DFT results

According to DFT-r2SCAN, GaRuTa6 (Pm-3) has a states at the Fermi level of 0.58 per eV per atom. At the DFT-r2SCAN level, L12 Pd3Lu shows a field gradient Vzz (Lu) of 0.00 ×10²¹ V/m², a field gradient Vzz (Pd) of -9.03 ×10²¹ V/m², a field gradient's asymmetry (Pd) of 0.00, a quadrupole coupling size (Pd) of 144 MHz and a highest NQR line (Pd) of 43.3 MHz. According to DFT-r2SCAN, Pt6TiSc (P4/mmm) has a colour CIELAB (L*) of 83, a colour CIELAB (a*) of -5, a colour CIELAB (b*) of 0.00 and a colour CIELAB (C*) of 5. At the DFT (LDA) level, orthorhombic RuB2 (biaxial ε_∥ = +0.5%, (010) plane) shows a calculated band gap of 0.00 eV. Experiment gives unstrained RuB2 (Pmmn) a band gap of 0 eV (a metal, no gap). According to DFT-r2SCAN, ScYGe (I4/mmm) has an elastic constant (C11) of 133 GPa, an elastic constant (C12) of 46.6 GPa, an elastic constant (C13) of 37.8 GPa, an elastic constant (C33) of 181 GPa, an elastic constant (C44) of 50.8 GPa and an elastic constant (C66) of 66.6 GPa. According to DFT-r2SCAN, BaCu13 (Fm-3c) has a plasma energy of 5.3 eV, a root mean square Fermi speed of 0.64 ×10⁶ m/s, a coupling weighted logarithmic mean phonon energy of 16 meV, a coupling weighted root mean square phonon energy of 18 meV, a lambda times mean square phonon energy of 62 meV² and a phonon energy below which half of lambda lies of 17 meV. At the r2SCAN+rVV10 level, C10H20Br2GeS4 (P2/c) shows an energy above hull of 71 meV/atom, a cohesive energy of 4.03 eV/atom and a density of 2.00 g/cm³. According to DFT-r2SCAN, Gd2SrO4 (Fd-3m) has a highest phonon frequency of 544 cm-1, a mean phonon frequency of 268 cm-1, a Debye temperature of the mean phonon frequency of 515 K, a widest phonon gap of 62 cm-1, a zero point energy of 49.9 meV/atom and an isochoric specific heat at 298 K of 0.319 J/(g K). At the r2SCAN+SOC level, CuAu-ordered InCuTe2 (P-4m2) (remark: The undoped crystal's own electrons and holes change the coefficient by 10 μV/K or more up to 10¹⁸ per cm³ at 300 K, up to 10¹⁹ at 600 K and up to 10²⁰ at 900 K, and the second set's often at heavier doping and lower temperature too. Those values, of which some even have their sign reversed, hang on the gap, and on giving electrons and holes the same relaxation time. r2SCAN usually makes a gap too narrow. HSE06 gives these bands a gap of 0.63 eV) shows a undoped conductivity over relaxation time (a, 300 K) of 0.023 ×10¹⁸ per Ω m s, a undoped conductivity over relaxation time (a, 600 K) of 0.52 ×10¹⁸ per Ω m s, a undoped conductivity over relaxation time (a, 900 K) of 1.9 ×10¹⁸ per Ω m s, a undoped conductivity over relaxation time (c, 300 K) of 0.023 ×10¹⁸ per Ω m s, a undoped conductivity over relaxation time (c, 600 K) of 0.50 ×10¹⁸ per Ω m s and a undoped conductivity over relaxation time (c, 900 K) of 1.8 ×10¹⁸ per Ω m s. According to DFT-r2SCAN, SrCaYBiO6 (P-4n2) has an energy above hull of 70 meV/atom, a cohesive energy of 5.33 eV/atom, a density of 5.96 g/cm³ and a formation energy with spin-orbit coupling of -2.549 eV/atom. At the r2SCAN with HSE06 band edges level, a sulfur atom occupying an oxygen lattice site (SO) in B-type Y2O3 (2a site at (0, 0, 0)) (remark: further charges may be stable) shows a zero phonon line (electron capture at charge +1) of 4.73 eV, a relaxation energy (electron capture at charge +1) of 0.58 eV, a mean phonon energy (electron capture at charge +1) of 49 meV, a lower bound on the Huang Rhys factor (electron capture at charge +1) of 11.8 and an emission peak if radiative (electron capture at charge +1) of 4.15 eV. At the r2SCAN+rVV10 level, C14H10Cl2Fe2O4Si (C2/c) shows a mean Bader charge (Fe) of 0.62 e, a mean Bader charge (H) of 0.11 e, a mean Bader charge (Si) of 1.55 e, a mean Bader charge (C) of 0.18 e, a mean Bader charge (O) of -1.21 e and a mean Bader charge (Cl) of -0.78 e. According to DFT-r2SCAN, η-carbide Co6W6C has a mean on site force constant (W) of 216 N/m, a mean on site force constant (Co) of 200 N/m and a mean on site force constant (C) of 279 N/m. At the DFT-r2SCAN level, GaIrTiMg (F-43m) shows a states at Fermi level with spin-orbit coupling of 0.27 per eV per atom. At the r2SCAN+rVV10 level, AgTl2Rb3Cl6 (C2/m) shows an energy of formation of -1.61 eV per atom. At the DFT-r2SCAN level, PtIr2V3 (P4/mmm) shows a largest spin moment within a sphere of 0.60 μB.